{"formula": "triclinic C14H14N2O4Zn", "sg": "P-1", "xc": "r2SCAN+rVV10", "volume [Å³/atom]": 9.4}
{"formula": "monoclinic CsNaZn3O4", "sg": "Cm", "xc": "r2SCAN", "quadrupole coupling size (Na) [MHz]": 5.86, "highest NQR line (Na) [MHz]": 2.95}
{"formula": "Na2YSbTe4", "sg": "P2/m", "xc": "HSE06", "calculated band gap [eV]": 1.41}
{"formula": "fcc chromium", "xc": "LDA", "volume [Å³/atom]": 11.2, "experiment": "volume 12.46 Å³/atom (diffraction)"}
{"formula": "monoclinic SnSe3", "sg": "P21/m", "case": "holes", "xc": "r2SCAN+SOC", "remark": "The undoped crystal's own electrons and holes change the coefficient by 10 μV/K or more up to 10²⁰ per cm³ at 300 K, up to 10²⁰ at 600 K and up to 10²¹ at 900 K, and the second set's often at heavier doping and lower temperature too. Those values hang on the overlap, and on giving electrons and holes the same relaxation time. r2SCAN can close a real gap. HSE06 gives these bands no gap", "Seebeck coefficient at 600 K (doping 1e+18 per cm³) [μV/K]": 18, "Seebeck coefficient at 600 K (doping 1e+19 per cm³) [μV/K]": 19, "Seebeck coefficient at 600 K (doping 1e+20 per cm³) [μV/K]": 24, "Seebeck coefficient at 600 K (doping 1e+21 per cm³) [μV/K]": 30}
{"formula": "orthorhombic Al2TiBr8", "sg": "Pnnm", "xc": "r2SCAN+U+rVV10", "rms displacement at 298 K (Al, a) [Å]": 0.127, "rms displacement at 298 K (Al, b) [Å]": 0.149, "rms displacement at 298 K (Al, c) [Å]": 0.174, "rms displacement at 298 K (Ti, a) [Å]": 0.124, "rms displacement at 298 K (Ti, b) [Å]": 0.145, "rms displacement at 298 K (Ti, c) [Å]": 0.173}
{"formula": "tetragonal In5Ga2N7", "sg": "I-4m2", "xc": "HSE06", "formation energy [eV/atom]": -0.06}
{"formula": "monoclinic HfZrS2Se2", "sg": "C2/m", "case": "isolated sheet, 5-layer stack", "xc": "rVV10", "hole mass (harmonic mean over directions) [m_e]": 0.225}
{"formula": "monoclinic Ca7Ag24PdF48", "sg": "Cm", "xc": "r2SCAN", "volume [Å³/atom]": 15.8}
{"formula": "rhombohedral Y2PS", "sg": "R-3m", "xc": "r2SCAN", "interband ε2 (0.5 eV)": 0.57, "interband ε2 (0.75 eV)": 5.0, "interband ε2 (1 eV)": 2.1, "interband ε2 (1.25 eV)": 1.1, "interband ε2 (1.5 eV)": 0.64, "interband ε2 (2 eV)": 0.42}
{"formula": "tetragonal RbCaBr2Cl", "sg": "P4/mbm", "xc": "r2SCAN+rVV10 shifted to the HSE06 gap", "refractive index at long wavelengths": 1.68, "electronic permittivity": 2.84, "refractive index at 589 nm": 1.71, "birefringence at long wavelengths": 0.011, "birefringence at 589 nm": 0.013, "Abbe number": 38}
{"formula": "TaCoAl5", "sg": "P4/mmm", "xc": "PBEsol", "lowest optical phonon at the zone centre (negative if imaginary) [cm⁻¹]": 141.2, "resistivity from phonons at 300 K (in the basal plane) [μΩ cm]": 20.08, "resistivity from phonons at 300 K (along c) [μΩ cm]": 38.97, "electron-phonon coupling constant λ": 0.490, "electrons' mean free path at 300 K [nm]": 6.170}